- Sr3Mn2P4 (C2/m): r2SCAN net spin moment 0.00 μB per atom
- NiK2O2 (#139): r2SCAN net spin moment 0.00 μB per atom
- MgLi2Br4 (#65): PBE net spin moment 0.00 μB per atom
- CoKAsO4 (#148): r2SCAN (remark: the magnetic order is undecided) net spin moment 0.43 μB per atom; vs expt.: saturation moment per atom = 0.3143 μB (powder, in a saturating field, 2 K, SQUID magnetisation)
- LiAu2Al2 (P-3m1): r2SCAN net spin moment 0.00 μB per atom
- Rb2PdCr9S16 (P1): r2SCAN net spin moment 0.00 μB per atom
- NaCuSn4Te5 (I-4): r2SCAN net spin moment 0.00 μB per atom
- Cu2SiSe3 (#9): r2SCAN net spin moment 0.00 μB per atom